DFT results

[r2SCAN] francium osmium oxide (Fr3Os2O8) (R-3m): Fermi-level DOS including spin-orbit effects = 0.66 per eV per atom
[r²SCAN+U] Cu2NiMn3(PO4)6 (P1): hull distance = 65 meV atom⁻¹, calculated density = 3.72 g/cm³
[r2SCAN] silver platinum fluoride (AgPt2F11) (I4/mcm): Fermi-level DOS including spin-orbit effects = 0.59 per eV per atom
[r2SCAN] copper chromium titanium selenide (Cu2Cr3TiSe8) (R-3m): (ρλ)_max (worst transport axis) = 43.2 ×10⁻¹⁶ Ω m², spin polarization of the current = 26 %
[r2SCAN] Ca2YAgS4 (P2/m): specific heat capacity at constant volume c_V (T = 298 K) = 0.459 kJ/(kg K)
[HSE06] LuP5O14 (C2/c): calculated bandgap = 7.5 eV
[r2SCAN] Ba-La-Ag compound Ba2LaAg (P4mm): (ρλ)_max (worst transport axis) = 993 ×10⁻¹⁶ Ω m²
[HSE06] Na2In2SiGe3O12 (P1): calculated min. direct gap = 4.783 eV
[PBEsol] La-Cu-In compound La2Cu2In (Immm): frequency of the lowest Γ-point optical mode (negative values denote imaginary frequencies) = 76.45 cm-1
[r²SCAN + SOC] strontium palladium zirconium oxide (Sr2PdZrO6) (P21/c) (remark: The undoped crystal's own electrons and holes change the coefficient by 10 μV/K or more up to 10¹⁸ per cm³ at 900 K, and the second set's often at heavier doping and lower temperature too. Those values hang on the gap, and on giving electrons and holes the same relaxation time. r2SCAN usually makes a gap too narrow. HSE06 gives these bands a gap of 2.92 eV): Seebeck coefficient α (undoped, direction of maximum σ, T = 900 K) = -774 uV/K, intrinsic thermopower along the second most conductive direction at 900 K = -760 uV/K, intrinsic thermopower along the third most conductive direction at 900 K = -755 uV/K
[r2SCAN] silver magnesium indium sulfide (AgMg2InS4) (I-42m), (101) face, terminated by half a plane of Ag over S: displacement of surface silver atoms away from the middle of the slab = -0.92 Å
[r²SCAN + SOC] ordered Hg0.5Cd0.5S (P-4m2), holes (remark: The undoped crystal's own electrons and holes change the coefficient by 10 μV/K or more up to 10¹⁸ per cm³ at 600 K and up to 10¹⁹ at 900 K, and the second set's often at heavier doping and lower temperature too. Those values, of which some even have their sign reversed, hang on the gap, and on giving electrons and holes the same relaxation time. r2SCAN usually makes a gap too narrow. HSE06 gives these bands a gap of 1.22 eV): 300 K Seebeck coefficient when doped to 1e+18 carriers per cubic centimeter = 583 uV/K, 300 K Seebeck coefficient when doped to 1e+19 carriers per cubic centimeter = 386 uV/K, 300 K Seebeck coefficient when doped to 1e+20 carriers per cubic centimeter = 200 uV/K, 300 K Seebeck coefficient when doped to 1e+21 carriers per cubic centimeter = 61 uV/K
[r2SCAN] Ca2Rh3Al (R-3m): calculated density = 6.49 g/cm³, E_compound − E_competing phases = 3 meV atom⁻¹, energy of cohesion = 4.66 eV per atom, DOS(E_F) = 0.42 per eV per atom
[LDA] gallium aluminum nitride (GaAl2N3) (I-4m2), P = 6 GPa: calculated min. direct gap = 3.574 eV [measured: GaAl2N3 (alloy, P63mc): band gap = 4.87 eV (film, optical transmittance and reflectance)]
[r2SCAN] La-Ni-Pd compound LaNi2Pd3 (P6/mmm): net spin moment = 0.2 μ_B/atom
[r2SCAN] magnesium indium zirconium nitride (MgInZrN3) (P3m1): calculated density = 5.92 g/cm³, E_compound − E_competing phases = 77 meV atom⁻¹, energy of cohesion = 5.06 eV per atom, DOS(E_F) = 0.03 per eV per atom